Computed values

InSbO4 (I-4); MACE-MPA-0 (machine-learned potential) (remark: doubtful: it relaxed to a cell whose proportions differ from the given one's by over 8%); cell volume per atom 22.4 Å3/atom
CdIn₂SiAs₄ (I-42m, no. 121); PBEsol; cell volume per atom 25.9 Å3/atom
ordered In₀.₅Al₀.₅Sb (P-4m2, no. 115), +0.8% biaxial strain parallel to (001); HSE06; cell volume per atom 32.3 Å3/atom
Heusler NbRu₂Ga (Fm-3m, no. 225); vdW-DF-cx; cell volume per atom 14.6 Å3/atom
V₃Cr₃Ga₂ (R32, no. 155); r²SCAN; cell volume per atom 13.9 Å3/atom
Ni₆IrCu (P-6m2, no. 187); r²SCAN; cell volume per atom 11.2 Å3/atom
SnPb₄S₂Te₃ (I4mm, no. 107), -0.8% biaxial strain parallel to (001); PBEsol; cell volume per atom 29.6 Å3/atom
ScZr3Rh12 (P4/mmm); r²SCAN; cell volume per atom 15.1 Å3/atom
Rb₅PTe (P4/mmm, no. 123); r2SCAN+rVV10; cell volume per atom 41.2 Å3/atom
Sr₂ScSbO₆ (I4/m, no. 87); r²SCAN; cell volume per atom 13.0 Å3/atom
Rh₄GeO₈ (F-43m, no. 216); HSE06; cell volume per atom 11.6 Å3/atom
CsPbCO₃F (P-6m2, no. 187), +1.5% biaxial strain parallel to (0001); PBEsol0; cell volume per atom 17.9 Å3/atom [experiment: unstrained CsPbCO3F (P-6m2): volume 18.35 Å³/atom (293 K, diffraction)]